Computed values

formula & symmetry & method & remark & result & experiment \\
\hline
ScBi$_2$Na$_3$S$_6$ & #12 & r2SCAN meta-GGA & - & E above hull 10 meV per atom; energy of cohesion 3.71 eV/atom; ρ$_{calc}$ 4.42 g/cm^3; ΔH$_f$ (incl. SOC) -1.187 eV/atom & - \\
NaSr2InI6 & R3 & r2SCAN+rVV10 & - & E above hull 49 meV per atom; energy of cohesion 3.16 eV/atom; ρ$_{calc}$ 4.07 g/cm^3; ΔH$_f$ (incl. SOC) -1.499 eV/atom & - \\
SnFeAg$_2$S$_4$ & #121 & r2SCAN meta-GGA & - & E above hull 26 meV per atom; energy of cohesion 3.57 eV/atom; ρ$_{calc}$ 4.71 g/cm^3; ΔH$_f$ (incl. SOC) -0.379 eV/atom & density 4.77 g/cm³ (hocartite, calculated for ideal formula, X-ray cell), formation enthalpy -345.3 kJ/mol, or -0.4473 eV/atom (powder, 298 K, solid-state EMF at 450-514 K) \\
TmTaO4 & P2/c & r2SCAN meta-GGA & 4f levels left out & E above hull 0.0 meV per atom; ρ$_{calc}$ 9.67 g/cm^3; ΔH$_f$ (incl. SOC) -3.588 eV/atom & - \\